Simulation summary

[r²SCAN] tetragonal LaRu₂Ga₂H in P4/mmm: net spin moment = 0.0 μ_B/atom
[PET-OMAD, anharmonic (SCPH) (on a structure that the potential relaxed and DFT didn't)] tetragonal AgCd₄P₃ in I4̄m2, temperature: 300: static frequency of the softest supercell mode at 300 K from SCPH with an MLIP = 9 cm⁻¹, static frequency of the softest cell-doubling mode at 300 K (SCPH, machine-learned potential) = 9 cm⁻¹, static ω(Γ) of the lowest optical mode, if IR-active, at T = 300 K (SCPH, MLIP) = 14 cm⁻¹, SCPH anharmonicity score at 300 K computed with a machine-learned interatomic potential = 0.39, F_vib(300 K, SCPH, MLIP) = -50.1 meV atom⁻¹, minimum T with no imaginary phonon modes (SCPH + MLIP) = 0.0 K
[GGA-PBE] monoclinic Ca₂MnOsO₆ in P2₁/c: formation energy per atom = -2.0 eV atom⁻¹
[r2SCANh] tetragonal barium calcium tungstate in I4/m: theoretical smallest direct gap = 4.20 eV, theoretical energy gap including spin-orbit interaction = 4.16 eV, mass density = 6.70 g/cm3, energy above the lowest-energy combination of other phases = -70 meV atom⁻¹ [expt.: optical gap 3.6 eV (at room temperature, from the onset of optical absorption)]
[DD-r2SCANH with spin-orbit coupling] triclinic Hg₃OI in P1̄: DD-r²SCANH direct–fundamental gap difference Eg,dir − Eg = 0.00 eV
[r²SCAN] rhombohedral tricalcium phosphate in R3̄ (remark: without LO-TO splitting): highest Γ-point phonon frequency = 1097 cm⁻¹ [expt.: Ca3(PO4)2 (R-3m): highest zone-centre phonon 1095 cm⁻¹ (powder, Raman)]
[GGA-PBEsol] KNa2CuO2 in I4mm: softest optical mode frequency at q = 0 (negative if unstable) = 92.73 cm⁻¹
[r2SCAN+D4] ZrNCl in R-3m: mass density = 4.44 g/cm3, energy above the lowest-energy combination of other phases = -189 meV atom⁻¹